[rVV10] C14H12N2O4 [P-1]: volume = 9.2 Å3/atom [experimental value: volume = 9.58 Å³/atom (150 K, diffraction)]
[r²SCAN+U] Sr3LaMnCrO8 [Amm2]: volume = 13.1 Å3/atom
[r²SCAN+rVV10] Sm12Ni27Sb20 (samarium nickel antimonide) [Pmm2]: volume = 18.4 Å3/atom
[DFT (r2SCAN)] intermetallic Mg6Hf2ZrIn3 [C2/m], at 4 GPa: volume = 20.1 Å3/atom
[OFR2] intermetallic V3Rh5 [Amm2]: volume = 13.3 Å3/atom
[DFT (PBEsol)] Heusler Ni2TiSn: volume = 13.8 Å3/atom [experimental value: volume = 14.11 Å³/atom (diffraction)]
[r²SCAN+U+rVV10] MnO2 (manganese oxide) [R-3m]: volume = 10.4 Å3/atom [experimental value: MnO2 (P42/mnm): volume = 9.30 Å³/atom (diffraction)]
[DFT (r2SCAN)] YAgTe2 (yttrium silver telluride) [C2/m]: volume = 31.2 Å3/atom